rhombohedral gallium telluride (GaTe) (R3̄m, #166), under uniaxial strain of +1.5% in the [112̄0] direction, other dimensions fixed by rVV10 (remark: without LO-TO splitting) -> top optical phonon 263 cm-1; vs experimental value: unstrained GaTe (monoclinic, C2/m): highest zone-centre phonon = 283.8 cm⁻¹ (angle-resolved polarized Raman)
cubic HoNiBi intermetallic (F4̄3m, #216) by r2SCAN (remark: without LO-TO splitting) -> top optical phonon 168 cm-1
tetragonal Au₂Cu₂SnIn intermetallic (I4mm, #107) by MACE-MPA-0 (machine-learned potential) (remark: without LO-TO splitting) -> top optical phonon 161 cm-1
tetragonal barium tin oxide (Ba₃SnO₅) (I4/mcm, #140) by r2SCAN (remark: has imaginary modes; without LO-TO splitting) -> top optical phonon 700 cm-1
monoclinic AgSc(CO₃)₂ (C2/c, #15) by r2SCAN (remark: without LO-TO splitting) -> top optical phonon 1568 cm-1
tetragonal beryllium silver tin telluride (BeAg₂SnTe₄) (I4̄2m, #121), shear strain of +2.25% between the [100] and [001] directions by r2SCAN (remark: without LO-TO splitting) -> top optical phonon 442 cm-1
cubic Cd₃GeTe₄ (Pm3̄m, #221) by PET-OMat-S (machine-learned potential) (remark: without LO-TO splitting) -> top optical phonon 110 cm-1
orthorhombic Zr₄C₃O (Cmmm, #65) by PBEsol (remark: without LO-TO splitting) -> top optical phonon 648 cm-1
TaSSe, 2D form, uniaxial strain of +2% parallel to the shortest primitive vector by PET-OMat-S (machine-learned potential) (remark: without LO-TO splitting) -> top optical phonon 354 cm-1
tetragonal LaAu₂Li₂ intermetallic (I4/mmm, #139) by HSE06 (remark: without LO-TO splitting) -> top optical phonon 365 cm-1
tetragonal strontium copper oxide (Sr₂CuO₄) (I4/mmm, #139) by HISS (remark: without LO-TO splitting) -> top optical phonon 554 cm-1
monoclinic Ga₃AlN₃As (Pm, #6) by r2SCAN (remark: without LO-TO splitting) -> top optical phonon 632 cm-1
tetragonal hafnium scandium titanium arsenide (Hf₃ScTi₄As₄) (I4mm, #107) by r2SCAN (remark: without LO-TO splitting) -> top optical phonon 372 cm-1
tetragonal magnesium ruthenium oxide (MgRu₂O₆) (P4₂/mnm, #136) by PBEsol+U (remark: without LO-TO splitting) -> top optical phonon 771 cm-1
tetragonal calcium gold silicide (CaAu₂Si₂) (I4/mmm, #139) by r2SCAN (remark: without LO-TO splitting) -> top optical phonon 445 cm-1
rhombohedral gadolinium iridium oxide (Gd₆IrO₁₂) (R3̄, #148) by r2SCAN (remark: without LO-TO splitting) -> top optical phonon 696 cm-1
Ca2AsPS6 (R3), +0.5% biaxial strain in the (0001) plane by rVV10 (remark: without LO-TO splitting) -> top optical phonon 529 cm-1
orthorhombic ordered ScP₀.₂₅Sb₀.₇₅ (Cmmm, #65) by HSE06 (remark: without LO-TO splitting) -> top optical phonon 281 cm-1
orthorhombic yttrium zirconium scandium phosphide (Y₂ZrScP₂) (Immm, #71), +1.6% (001) biaxial strain by HSE06 (remark: without LO-TO splitting) -> top optical phonon 265 cm-1
monoclinic Ca₂RhGeSn (C2/m, #12) by PET-MAD-S 1.6 (machine-learned potential) (remark: without LO-TO splitting) -> top optical phonon 230 cm-1
monoclinic C₄HN₅ (P2₁/c, #14) by r2SCAN+D4 (remark: without LO-TO splitting) -> top optical phonon 3421 cm-1
MgCd2AsClI2 (Pm) by BEEF-vdW (remark: without LO-TO splitting) -> top optical phonon 286 cm-1
tetragonal Ta₂W₂Al intermetallic (I4/mmm, #139), constrained to the Ta₂W₂Cu lattice by PET-OMat-S (machine-learned potential) (remark: without LO-TO splitting) -> top optical phonon 324 cm-1
tetragonal barium ruthenium lead sulfide (Ba₂RuPbS₆) (P4/mmm, #123) by MACE-MPA-0 (machine-learned potential) (remark: without LO-TO splitting) -> top optical phonon 368 cm-1
monoclinic indium chromium zirconium sulfide (In₂CrZr₂S₆) (C2/m, #12) by r2SCAN+U+rVV10 (remark: has imaginary modes; without LO-TO splitting) -> top optical phonon 322 cm-1
pseudowollastonite-type SrGeO₃ by r2SCAN (remark: without LO-TO splitting) -> top optical phonon 895 cm-1
tetragonal lanthanum chromium oxide (LaCrO₄) (I4₁/a, #88) by PET-OMat-S (machine-learned potential) (remark: without LO-TO splitting) -> top optical phonon 765 cm-1
tetragonal MnZnGa intermetallic (P4/nmm, #129) by SevenNet-0 (machine-learned potential) (remark: without LO-TO splitting) -> top optical phonon 225 cm-1
rhombohedral thallium scandium fluoride (TlScF₆) (R3̄, #148), at 20 GPa by HISS (remark: without LO-TO splitting) -> top optical phonon 653 cm-1
trigonal HfSTe (P3̄m1, #164) by optB88-vdW (remark: without LO-TO splitting) -> top optical phonon 297 cm-1
rhombohedral Ca₄CdPb₂ intermetallic (R3̄m, #166) by PBEsol (remark: without LO-TO splitting) -> top optical phonon 172 cm-1
cubic zinc lutetium oxide (ZnLu₂O₄) (Fd3̄m, #227) by PBEsol (remark: without LO-TO splitting) -> top optical phonon 575 cm-1